Computed values

r²SCAN run on Sr3CaRh (C2/m) finished: elastic constant (C44) = 11.1 GPa, elastic constant (C55) = 11.6 GPa, elastic constant (C66) = 12.8 GPa, elastic constant (C15) = 3.4 GPa, elastic constant (C25) = 0.6 GPa, elastic constant (C35) = 5.1 GPa
HSE06 run on Rb4Mg3H10 (Cmce), Sc on Mg's site, site 8f at 0 0.12 0.84 finished: transition level above valence band (+1/0) = 2.92 eV, transition level below conduction band (+1/0) = 1.54 eV, transition level above valence band (0/-1) = 4.27 eV, transition level below conduction band (0/-1) = 0.20 eV
r²SCAN run on AgPN2 (I-42d), T/K = 600 finished: lattice thermal conductivity (a) = 7.2 W/(m K), lattice thermal conductivity (b) = 7.2 W/(m K), lattice thermal conductivity (c) = 7.0 W/(m K)
r2SCAN with the gap of HSE06, with independent particles run on NiSi3P4 (Pmn2_1) finished: film's extinction coefficient k at 365 nm = 2.67, film's refractive index n at 365 nm = 3.71
r2SCAN+rVV10 run on V(100) [Im-3m] on NdS(100) [Fm-3m] finished: work of separation = 1.81 J/m², shortest distance across = 2.60 Å, contact potential = 1.76 eV
r²SCAN run on ordered HgGe0.5Si0.5Bi2 (I-4) (remark: without LO-TO splitting) finished: highest zone-center phonon = 277 cm⁻¹
PBEsol run on Fe2Co5Ni2Si (P4/mmm) finished: volume = 10.5 Å³ per atom
r2SCAN+SOC run on K2Sn(NH2)6 (R-3), electron carriers finished: Seebeck coefficient at 300 K (doping 1e+18 per cm³) = -392 μV/K, Seebeck coefficient at 300 K (doping 1e+19 per cm³) = -202 μV/K, Seebeck coefficient at 300 K (doping 1e+20 per cm³) = -63 μV/K
r2SCAN+rVV10 run on RbIO2F2 (Pca2_1), (100)-oriented surface, 12.7 Å thick film finished: surface electron affinity = 2.04 eV
HSEsol run on SrFe2As2 (I4/mmm) finished: volume = 19.9 Å³ per atom; vs expt.: volume 19.04 Å³/atom (diffraction)
r²SCAN run on Ir3Te4 (R-3m), +1.6% (11-20) biaxial strain, out-of-plane dimension fixed finished: mean distance to the nearest neighbour = 2.640 Å, shortest distance from Te to its first shell of neighbours = 2.673 Å, longest distance from Te to its first shell of neighbours = 2.715 Å
r2SCAN+rVV10 run on C11H14N2O4S (P21) finished: mean Bader charge (C) = 0.27 e, mean Bader charge (H) = 0.14 e, mean Bader charge (O) = -1.31 e, mean Bader charge (N) = -1.41 e, mean Bader charge (S) = 3.16 e
HSE06 run on Na2Sc2ZrSe6 (C2/m) finished: theoretical band gap = 1.74 eV
r²SCAN run on kyawthuite (BiSbO4), electron self-trapping (remark: no self-trapped carrier was found) finished: trapping energy = 0.00 eV
r²SCAN run on GdCuGa3 (I4mm) (remark: metallic, and in good metals electrons carry most of the heat) finished: bulk over shear modulus = 2.13, longitudinal sound speed = 4.34 km/s, transverse sound speed = 2.33 km/s, mean sound speed = 2.60 km/s, Debye temperature = 297 K, minimum lattice thermal conductivity = 0.74 W/(m K)
r²SCAN run on KNa2HfF8 (P2/m) finished: electron density of states mass = 21 m_e, effective density of conduction states at 300 K = 2.4e+21 per cm³, hole mass = 32 m_e, hole density of states mass = 23 m_e, effective density of valence states at 300 K = 2.8e+21 per cm³, distance to the next valence band of its spin = 0.00 eV